VLiNa₂S₄ (Pmn2₁); DFT-r2SCAN; volume: 22.6 Å³ per atom
AlPtRh₂ (P4/mmm); N12; volume: 14.0 Å³ per atom
VAgI₃ (C2/m); r2SCAN+U+rVV10; volume: 33.6 Å³ per atom
Pt₃CuMo₄ (Amm2); DFT-PBEsol; volume: 14.6 Å³ per atom
Al₈Sr₃Ba (R3m); DFT-r2SCAN; volume: 24.0 Å³ per atom
NbTiMg (P4/nmm); DFT-r2SCAN; volume: 19.2 Å³ per atom
Si₂GeSn (P2/m); DFT-PBEsol; volume: 24.0 Å³ per atom
AuPdLaGe₂ (I4̄m2); DFT-r2SCAN; volume: 20.1 Å³ per atom
Rb2Ag2SeTe (P-6m2); DFT-PBEsol; volume: 31.1 Å³ per atom
C14 Os₂Y; HSEsol; volume: 17.4 Å³ per atom
ZnIr₂Ti (Fm3̄m); DFT-HSE06; volume: 14.0 Å³ per atom
SnAuTi₄C₂ (P6̄m2); MS-B86bl; volume: 14.4 Å³ per atom
Mg8SnSi3O16 (Pm); rigid-ion Morse (force field); volume: 10.9 Å³ per atom
Ga₄AsP₂Sb (I4̄); DFT-r2SCAN; volume: 22.8 Å³ per atom
PuAc₂Te₃ (Immm); r2SCAN+rVV10; volume: 35.4 Å³ per atom
BaSiP₂O₈ (C2/m); DFT-r2SCAN; volume: 12.5 Å³ per atom
CoI₂O₉ (P3̄c1); r2SCAN+U; volume: 10.7 Å³ per atom
NiCaF₆ (R3̄), +3% strain applied along the [11̄00] axis; DFT-HSE06; volume: 14.0 Å³ per atom
GaInAg₂Te₄ (I4̄), at 4 GPa; r2SCANh; volume: 29.9 Å³ per atom
ScSrSb (I4/mmm); r2SCAN+rVV10; volume: 30.0 Å³ per atom
AuRh₃Y₄ (P4/mmm); DFT-r2SCAN; volume: 20.7 Å³ per atom
AlB2-type yttrium disilicide; DFT-r2SCAN; volume: 19.1 Å³ per atom [experimental value: volume 17.71 Å³/atom (diffraction)]
Cs4CaCd3Cl12 (Im-3m); r2SCAN+rVV10; volume: 29.0 Å³ per atom
Ge₅Si₇C₄ (Pm), -1% strain applied along the [001] axis; DFT-r2SCAN; volume: 15.5 Å³ per atom
In₄NSb₂As (Pmm2); DFT-HSE06; volume: 27.5 Å³ per atom
RaAmC₂O₆F (R3̄m); DFT-r2SCAN; volume: 13.1 Å³ per atom
D019 InNi₃, -0.8% strain applied along the [0001] axis; PET-OMat-S (machine-learned potential); volume: 13.0 Å³ per atom
Ga6NP4As (P3m1), at 2.5 GPa; GFN1-xTB (tight binding); volume: 20.5 Å³ per atom
Ba₀.₂₅Sr₀.₇₅Cu₂O₂ (I4₁/amd), substitutionally disordered alloy; DFT-r2SCAN; volume: 15.1 Å³ per atom
PtNi₂ (Immm); DFT-r2SCAN; volume: 12.3 Å³ per atom
barium manganate(V) (R3̄m); DFT-r2SCAN; volume: 15.6 Å³ per atom [experimental value: volume 15.53 Å³/atom (295 K, diffraction)]
Pd₃NiK₃O₈ (C2/m); r2SCAN+U; volume: 13.4 Å³ per atom